DFT results

## KAsIF$_{3}$ (space group P$\bar{1}$)
HSE06 results
theoretical direct band gap: 4.60 eV
theoretical band gap with SOC: 4.32 eV
theoretical minimum vertical band gap in the presence of SOC: 4.34 eV

## RbPrTe$_{4}$ (space group P4/nbm)
r2SCANh results
remark: 4f levels left out
theoretical direct band gap: 1.74 eV
theoretical band gap with SOC: 0.92 eV

## Dion–Jacobson layered perovskite RbBiNb$_{2}$O$_{7}$
HSE06 results
theoretical direct band gap: 4.17 eV
theoretical band gap with SOC: 3.88 eV
theoretical minimum vertical band gap in the presence of SOC: 4.16 eV

## two-layer pseudowollastonite (monocalcium silicate)
r2SCAN0 results
theoretical direct band gap: 7.74 eV
ρ: 2.96 g/cm^3
signed distance to the hull of all other phases (positive above): 17 meV atom⁻¹
experiment: density = 2.899 g/cm³ (pseudowollastonite, 298 K, X-ray)

## RbBaPuO4 (space group I4mm)
r2SCAN+U results
theoretical direct band gap: 1.91 eV
theoretical band gap with SOC: 1.77 eV

## β-dimagnesium silicide, r2SCAN-optimized structure
CAM-B3LYP results
theoretical direct band gap: 5.02 eV
experiment: smallest direct gap = 2.17 eV

## MnFeGaO$_{4}$ (space group Imma)
HSE06 results
theoretical direct band gap: 2.24 eV

## Na$_{6}$MnF$_{8}$ (space group Fm$\bar{3}$m)
HSE06 results
theoretical direct band gap: 4.85 eV

## BaTi(AsO4)2 (space group P-3)
HSE06 results
theoretical direct band gap: 4.78 eV
theoretical band gap with SOC: 4.60 eV

## perovskite SrBiO$_{3}$
GW (G0W0@r2SCAN) results
theoretical direct band gap: 2.12 eV
QP renormalization factor Z$_{VBM}$: 0.73
quasiparticle weight at the conduction band minimum: 0.76
theoretical band gap with SOC: 1.20 eV
theoretical minimum vertical band gap in the presence of SOC: 2.03 eV

## chalcopyrite magnesium silicon arsenide
HSE06 results
theoretical direct band gap: 1.81 eV
experiment: band gap = 1.83 eV

## BaIn(BF$_{4}$)F$_{2}$ (space group P1)
HSE06 results
theoretical direct band gap: 5.07 eV
theoretical band gap with SOC: 4.49 eV

## RbW3Cl9 (space group P-3)
HSE06 results
theoretical direct band gap: 1.49 eV

## YOS (space group Cmce)
r²SCAN results
theoretical direct band gap: 2.41 eV

## CdSb$_{2}$O$_{6}$ (space group P$\bar{3}$1m)
HSE06 results
theoretical direct band gap: 3.87 eV

## RbGdBeTe$_{3}$ (space group Cmcm)
HSE06 results
theoretical direct band gap: 2.11 eV
theoretical band gap with SOC: 1.77 eV

## CuHg$_{2}$AlS$_{4}$ (space group I$\bar{4}$2m)
HSE06 results
theoretical direct band gap: 1.41 eV
theoretical band gap with SOC: 1.39 eV

## LiTlZrSe3 (space group P21/m)
r2SCAN+rVV10 results
theoretical direct band gap: 1.04 eV
theoretical band gap with SOC: 0.98 eV

## RbAuNpTe$_{3}$ (space group Cmcm)
HSE06 results
theoretical direct band gap: 1.31 eV

## YHfIrO6 (space group P-31c)
r²SCAN results
theoretical direct band gap: 0.29 eV
theoretical band gap with SOC: 0.24 eV

## Sr$_{3}$Ca$_{3}$TiS$_{8}$ (space group R$\bar{3}$m)
HSE06 results
theoretical direct band gap: 2.56 eV
theoretical band gap with SOC: 2.53 eV

## CdZnTe$_{2}$ (space group C2/m)
HSE06 results
theoretical direct band gap: 0.78 eV
theoretical band gap with SOC: 0.00 eV

## YCrMoO$_{6}$ (space group P$\bar{3}$1c)
HSE06 results
theoretical direct band gap: 2.83 eV

## Ac$_{3}$O$_{4}$At (space group P4/mmm)
HSE06 results
theoretical direct band gap: 3.66 eV
theoretical band gap with SOC: 2.84 eV
theoretical minimum vertical band gap in the presence of SOC: 2.89 eV